With r2SCAN+rVV10, we obtain for NbPOCl8 (space group No. 62) a main component Vzz of the EFG tensor at O of 9.91 ×10²¹ V/m², an asymmetry parameter of the electric field gradient at O of 0.18, an O quadrupolar coupling magnitude of 6.14 MHz and a maximum oxygen nuclear quadrupole resonance (NQR) frequency of 1.83 MHz.
Calculations on cobalt in an interstitial position in Zr33.33O66.67 glass (at.%) (at the VBM, averaged over sites, with fcc cobalt as the elemental reference) with r²SCAN (remark: the same calculation in HSE06 failed its lab check; a learned potential made the glass) yield a formation energy in charge state +4 of -4.50 eV, a formation energy in charge state +3 of -4.15 eV, a formation energy in charge state +2 of -3.21 eV, a formation energy in charge state +1 of -0.86 eV and a formation energy in charge state 0 of 2.44 eV.
Calculations on the (111) surface plane of alpha-Ca with r²SCAN yield a specific surface energy of 0.50 J/m2.
With r²SCAN, we obtain for SnCu2 (space group No. 129) an electronic density of states at the Fermi level N(EF) of 0.32 per eV per atom.
Calculations on Cu2YLa (space group No. 38) with r²SCAN yield a bulk modulus B0 of 59 GPa.
With HSE06, we obtain for YS2 (space group No. 62) a calculated Eg (direct) of 2.07 eV and a calculated band gap in the presence of spin-orbit coupling of 1.00 eV.
With r²SCAN, we obtain for altaite (PbTe) a high-frequency dielectric constant ε∞ (r2SCAN) of 22.72. Experiment gives it an electronic permittivity of 32.8.
With r²SCAN, we obtain for GaPtTa (space group No. 216) (for T = 600 K) a 50% thermal conductivity accumulation frequency of 74 cm-1 and a 90% thermal conductivity accumulation frequency of 140 cm-1.
With r²SCAN, we obtain for ScYSi2O7 (space group No. 5) (for T = 600 K) a median mean free path Λ of thermal energy carriers of 16 nm, a median vg (heat carriers) of 3.6 km/s and a median phonon scattering time for heat-carrying modes of 3.7 ps.
With r2SCAN+rVV10, we obtain for CaZrO3(010) on orthorhombic BaTiO3(100) a work of separation per unit area of 2.94 J/m2, a d_min (film–substrate) of 1.91 Å and an interface dipole potential of -2.09 eV.
Calculations on Ga2ZnTe3Se (space group No. 1) with r2SCAN+rVV10 yield a shear modulus of elasticity of 23.9 GPa, a modulus of elasticity of 59.6 GPa, a Poisson coefficient of 0.25, a ρ_calc of 5.55 g/cc, a bulk modulus (K) of 39.0 GPa and an AU of 0.87.
With r²SCAN, we obtain for Bi3CaO7 (space group No. 62) a ΔHf of -1.42 eV per atom.
With r2SCAN+rVV10 with HSE06 band edges, we obtain for Pbcn CaNb2O6(100) on Pca21 ZrO2(210) a barrier height for holes going from the film to the substrate of -0.314 eV and a barrier height for electrons going from the substrate to the film of -0.530 eV.
Calculations on Au2BaGe2 (space group No. 139) with r²SCAN yield a shear modulus of elasticity of 25.2 GPa, a modulus of elasticity of 67.4 GPa, a Poisson coefficient of 0.33, a ρ_calc of 9.64 g/cc, a bulk modulus (K) of 68.0 GPa and an AU of 0.38.
With r2SCAN+rVV10, we obtain for CoB(210) on La3TaO7(100) (remark: this method failed a lab check: work of separation) a work of separation per unit area of 1.16 J/m2.
Calculations on wurtzite-stannite ZnCu2SiSe4 with r²SCAN yield a maximum longitudinal piezoelectric modulus e of 0.06 C/m2, a piezoelectric coefficient d33 maximized over crystal orientation of 0.7 pC/N, a largest shear piezoelectric modulus d of 1.1 pC/N, a hydrostatic charge coefficient dh (absolute value) of 0.3 pC/N, a longitudinal piezoelectric g constant maximised over direction of 7.6 mV m/N and a largest squared electromechanical coupling coefficient for thickness vibration of 0.0 %.
Calculations on Nb2B (space group R3m) (on the lattice of Zr2B) with GGA-PBEsol yield a calculated bandgap of 0.00 eV.
With rev-vdW-DF2, we obtain for HfSiO4 (space group I41/amd) (+1% biaxial strain in the (001) plane, other dimensions held) a calculated bandgap of 5.31 eV. Experiment gives unstrained HfSiO4 (amorphous) a band gap of 6.0 eV.
With r²SCAN, we obtain for PuAuCd2O6 (space group No. 12) an E_hull of 23 meV/atom, an atomisation energy per atom of 4.22 eV per atom, a ρ_calc of 8.54 g/cc and an E_form (SOC) of -1.672 eV per atom.
Calculations on CuYSe2 (space group No. 166) with optPBE-vdW yield a frequency of the lowest Γ-point optical mode (negative values denote imaginary frequencies) of 61.12 cm-1.
With r2SCAN+rVV10, we obtain for W2B(101) on NbAs2(10-1) a work of separation per unit area of 2.96 J/m2, a d_min (film–substrate) of 2.35 Å and a work function difference (film minus the substrate) of -0.66 eV.
With HSE06, we obtain for the vacancy–gallium complex (V_{O}–Ga_{Al}) in theta-Al2O3 (remark: Ga_Al–v_O(+2) has rearranged away from the named sites; shallow levels aren't counted) a most positive stable net charge of 2 e.
With r2SCAN+rVV10, we obtain for K2AuBi (space group Cmcm) a Bader volume averaged over K sites of 24.1 Å3, a Bader volume averaged over Au sites of 37.7 Å3 and a Bader volume averaged over Bi sites of 51.0 Å3.
Calculations on V3TiO9 (space group No. 15) with r²SCAN yield a volume of 15.4 Å3/atom.
Calculations on SnRh2BaP (space group No. 107) with r²SCAN yield a number of 5p electrons per barium atom in filled states of 6.0, an occupied Ba 5p band center relative to the Fermi level of -14.34 eV, a number of 4d electrons per rhodium atom in filled states of 8.4, an occupied Rh 4d band center relative to the Fermi level of -3.21 eV, a number of 5s electrons per tin atom in filled states of 1.6 and an occupied Sn 5s band center relative to the Fermi level of -7.75 eV.
With HSE06, we obtain for MoZnLa2O6 (space group No. 2) a max. abs. magnetic moment per Mo atom (within atomic spheres) of 1.04 μB.
Calculations on Sr2ZnRhO6 (space group Fm-3m) with r²SCAN yield a Zn quadrupolar coupling magnitude of 0.289 MHz, a maximum zinc nuclear quadrupole resonance (NQR) frequency of 0.087 MHz, a main component Vzz of the EFG tensor at Rh of -0.025 ×10²¹ V/m², an asymmetry parameter of the electric field gradient at Rh of 0.00, a main component Vzz of the EFG tensor at O of 9.48 ×10²¹ V/m² and an asymmetry parameter of the electric field gradient at O of 0.00.
With PBEsol+DMFT at 600 K with no U on the anions, we obtain for CuSr2O3 (space group No. 71) (double counting: following, bands: pbesol, kelvin: 600) a minimum of the magnetic-ion character at the VBM and at the CBM (DMFT, 0 if gapless or if the gap is set by a wide band) of 0.00 %.
With r²SCAN, we obtain for CdZn4O5 (space group I-4m2) a frequency of the lowest Γ-point optical mode (negative values denote imaginary frequencies) of 56.80 cm-1.
Calculations on HfFe2Sb (space group No. 194) with r²SCAN yield a minimum Fe–Fe interatomic distance of 2.39 Å, a closest Fe–Sb contact distance of 2.62 Å and a closest Fe–Hf contact distance of 2.76 Å.
With r²SCAN, we obtain for GaCu4P10 (space group No. 160) a Drude plasma energy ħΩ_p of 2.29 eV, an rms electron group velocity at EF of 3.42 ×10⁵ m/s, a product of electrical resistivity ρ and carrier mean free path λ of 32.6 ×10⁻¹⁶ Ω m², a smallest intraband plasma frequency of 2.00 eV, a largest principal plasma frequency of 2.43 eV and a resistivity–mean free path product along the best axis of 29.5 ×10⁻¹⁶ Ω m².
With r2SCAN+rVV10, we obtain for Sr2BaNa3Sb3 (space group No. 38) an electron effective mass m* of 0.35 mₑ.